Simulation summary

Calculations on La2AuGaAl6 (P4mm) with r2SCAN meta-GGA yield an interband ε2 (3 eV) of 20 and an interband ε2 (5 eV) of 7.2.
With r2SCAN meta-GGA, we obtain for ScV2Al20 (Fd-3m) a reflectance (450 nm) of 64 %, a reflectance (550 nm) of 63 %, a reflectance (633 nm) of 65 % and a reflectance (650 nm) of 66 %.
Calculations on KTlTiF6 (P312) with r2SCAN meta-GGA yield an electrons per atom (filled shells, Ti 3d) of 1.7, a band centre from the valence band top (filled shells, Ti 3d) of -3.58 eV, an electrons per atom (filled shells, F 2p) of 5.6 and a band centre from the valence band top (filled shells, F 2p) of -2.44 eV.
With r2SCAN meta-GGA, we obtain for cubic Ra₂ZnIrO₆ (Fm-3m) a formation energy of -1.91 eV/atom.
Calculations on tetragonal ordered Mg₀.₂Hg₀.₄Zn₀.₄Se (I-4m2) with DFT (PBEsol) yield a lowest optical phonon at the zone centre (negative if imaginary) of 17.68 cm⁻¹.
With r2SCAN meta-GGA, we obtain for orthorhombic Pd₆Au₅Sb (Immm) a states at the Fermi level per eV per atom of its element (Pd 4d) of 0.23, a states at the Fermi level per eV per atom of its element (Au 5d) of 0.095, a states at the Fermi level per eV per atom of its element (Sb 5s) of 0.085 and a states at the Fermi level per eV per atom of its element (Sb 5p) of 0.39.
Calculations on tetragonal Mg₅AgIn₄ (P4/mmm) with r2SCAN meta-GGA yield a bulk modulus of 49 GPa.
With r2SCAN meta-GGA, we obtain for LiAg2PO4 (I-4) a volume of 12.2 Å³/atom.
Calculations on cubic magnesium sulfide (100) on top of hafnium oxide (010) [Pbca] with r²SCAN+rVV10 with HSE06 band edges yield a valence offset (film less substrate) of 1.45 eV and a conduction offset (film less substrate) of -0.720 eV.
With HSE06 hybrid DFT, we obtain for tetragonal Nb₂MoPd (P4/mmm) an elastic constant C13 of 160.3 GPa, an elastic constant C33 of 271.3 GPa, an elastic constant C44 of 62.25 GPa, a Poisson's ratio (Hill average) of 0.370, a longitudinal speed of sound in a polycrystal of 5.460 km/s and a transverse speed of sound in a polycrystal of 2.477 km/s.
With r2SCAN meta-GGA, we obtain for RuO2 (Pa-3) a formation energy of -1.12 eV/atom. Measurements on RuO2 (P42/mnm) find a formation enthalpy of -72.8 kcal/mol (298 K).
With r2SCAN meta-GGA, we obtain for tetragonal NiPtCu (I4mm) a mean Bader basin volume (Ni) of 10.6 Å³, a mean Bader basin volume (Pt) of 16.3 Å³ and a mean Bader basin volume (Cu) of 10.8 Å³.
With r2SCAN meta-GGA, we obtain for tetragonal Cu₂HgSiSe₄ (I-42m) a rms displacement along one axis at 298 K (Cu) of 0.137 Å, a rms displacement along one axis at 298 K (Hg) of 0.150 Å, a rms displacement along one axis at 298 K (Si) of 0.092 Å and a rms displacement along one axis at 298 K (Se) of 0.103 Å.
Calculations on triclinic C₁₆H₇CuN₉ (P-1) with r²SCAN+rVV10 yield a net magnetic moment of 0.03 μB/atom.
Calculations on orthorhombic Y₃InTe₂ (Immm) with r²SCAN+rVV10 yield a plasma frequency of 2.56 eV, a rms Fermi velocity of 5.77 ×10⁵ m/s, a resistivity times mean free path of 44.0 ×10⁻¹⁶ Ω m², a lowest plasma frequency of 2.11 eV, a highest plasma frequency of 2.76 eV and a resistivity times mean free path along best axis of 37.6 ×10⁻¹⁶ Ω m².
Calculations on orthorhombic LaSnSb₂ (C222₁) with r²SCAN+rVV10 yield a nearest neighbours (Sn–Sn) of 2.97 Å, a nearest neighbours (Sn–Sb) of 2.99 Å, a nearest neighbours (Sb–Sb) of 3.20 Å and a nearest neighbours (La–Sb) of 3.31 Å.
With r2SCAN meta-GGA, we obtain for tetragonal V₄N₃ (I4/mmm) a log moment slope with log volume of 4.94 and a hydrostatic bulk modulus of 265 GPa.
Calculations on holes in the valence band of monoclinic HfVO₄F (C2/m) with HSE06+SOC (remark: The holes are so heavy that they may hop rather than move in bands, which the calculation assumes) yield a highest power factor over relaxation time (300 K) of 12 ×10¹⁰ W/(m K² s), a highest power factor over relaxation time (600 K) of 11 ×10¹⁰ W/(m K² s) and a highest power factor over relaxation time (900 K) of 9.6 ×10¹⁰ W/(m K² s).
Calculations on cubic SiO₂ (I-43m) with HSE06 hybrid DFT yield a calculated least direct gap of 7.69 eV. Experimentally, SiO2 (P42/mnm) has an optical gap of 8.75 eV (single crystal, 290 K, optical absorption threshold).
With PBEsol+D3(BJ), we obtain for kesterite Cu₂ZnSnSe₄ (I-4) ([110], [001] shear strain component = +4.5%) an energy relative to the unstrained cell of 4.899 meV/atom and a shear stress of 1.596 GPa.
Calculations on Mg_Dy in monoclinic Cs₃Tb₂DyS₆ (C2/m) with r²SCAN+rVV10 with HSE06 band edges (remark: further charges may be stable) yield a zero phonon line (electron capture at charge 0) of 2.35 eV, a relaxation energy (electron capture at charge 0) of 0.82 eV, a mean phonon energy (electron capture at charge 0) of 25 meV, a lower bound on the Huang Rhys factor (electron capture at charge 0) of 32.6, a classical barrier to nonradiative capture (electron capture at charge 0) of 0.71 eV and an emission peak if radiative (electron capture at charge 0) of 1.53 eV.
With r2SCAN meta-GGA, we obtain for Ca3SiH2 (Cmcm) an energy above hull of 25 meV/atom, a cohesive energy of 3.18 eV/atom and a density of 2.05 g/cm³.
With r²SCAN+rVV10, we obtain for monoclinic Zn(BF₄)₂ (C2/c) a field gradient Vzz (Zn) of 1.54 ×10²¹ V/m², a field gradient's asymmetry (Zn) of 0.89, a quadrupole coupling size (Zn) of 4.55 MHz, a highest NQR line (Zn) of 1.23 MHz, a field gradient Vzz (B) of -0.84 ×10²¹ V/m² and a field gradient's asymmetry (B) of 0.17.
Calculations on rhombohedral Li₃Pa₃VSe₈ (R-3m) with r2SCAN meta-GGA yield a sizes of spin moments (with spin-orbit coupling, Pa) of 1.05 μB, a sizes of spin moments (with spin-orbit coupling, V) of 2.42 μB and a net spin moment (with spin-orbit coupling) of 6.81 μB per formula unit.
With r²SCANh, we obtain for triclinic Cs₂Fe₂TeI₇ (P1) (two solute atoms near each other) (remark: not the ground state; doubtful: it includes the strain energy of another functional's geometry) an interaction energy of the pair (negative for attraction) of -1.437 eV.
With r2SCAN meta-GGA, we obtain for orthorhombic Zr₂O(AsO₄)₂ (Cmce) (temp. 600 K) a frequency below which heat is carried (50%) of 84 cm-1 and a frequency below which heat is carried (90%) of 394 cm-1.
Calculations on trigonal IrTe₂ (P-3m1) with r2SCAN meta-GGA yield a phonon energy below which half of the resistivity at 77 K lies of 8.5 meV.
Calculations on CrCu7 (Fm-3m) with HISS yield a volume of 12.6 Å³/atom.
Calculations on TaNb2MoGe8 (Pm) with r2SCAN meta-GGA yield a density of states within about 0.4 eV of the Fermi level of 0.436 states/eV per atom.
With r2SCAN meta-GGA, we obtain for cubic VFeNiSi (F-43m) a plasma frequency of 3.43 eV, a rms Fermi velocity of 2.90 ×10⁵ m/s, a resistivity times mean free path of 12.6 ×10⁻¹⁶ Ω m² and a spin polarisation of current of 26 %.
Calculations on monoclinic ordered Zr₀.₅Ti₀.₅Nb₂ (P2/m) with r2SCAN meta-GGA (remark: metallic, and in good metals electrons carry most of the heat) yield a bulk over shear modulus of 4.01, a longitudinal sound speed of 4.92 km/s, a transverse sound speed of 2.13 km/s, a mean sound speed of 2.40 km/s, a Debye temperature of 270 K and a minimum lattice thermal conductivity of 0.72 W/(m K).
Calculations on rhombohedral Ca₂N (R-3m) with SCAN yield a bulk modulus of 37 GPa. When it is measured, the bulk modulus is 48.9 GPa (powder, synchrotron XRD in a diamond anvil cell without pressure medium).